We ran DFT (PBEsol) on RbMg4SbBi2 (P4/mmm) and found that its theoretical band gap is 0.68 eV.

When cubic Au1 Ba4 Se3 (No. 221) is calculated with hybrid DFT (HSE06), the theoretical band gap is 0.00 eV.

When rhombohedral Nb2 Se2 Te4 W1 (No. 160) is calculated with hybrid DFT (HSE06), the theoretical band gap is 0.00 eV.

We ran DFT (LDA) on ε-indium monoselenide (under biaxial strain of -1.2% in the (0001) plane) and found that its theoretical band gap is 0.39 eV. Measurements on unstrained InSe (P-6m2) find a band gap of 1.31 eV (4 K, near-band-edge photoluminescence peak).

When monoclinic Ag(C$_6$H$_4$N$_2$)$_2$(NO$_3$) (No. 5) is calculated with r2SCAN+rVV10, the theoretical band gap is 1.87 eV.

When NaLiGeTeO6 (R3) is calculated with DFT (PBEsol), the theoretical band gap is 3.08 eV.

When trigonal Pt2 S4 Se2 Sn1 (No. 156) (uniaxial strain ε = -1.5% along [1$\bar{1}$00]) is calculated with DD-PBE0, the theoretical band gap is 0.84 eV.

We ran hybrid DFT (HSE06) on orthorhombic tantalum dioxybromide (No. 63) and found that its theoretical band gap is 2.80 eV.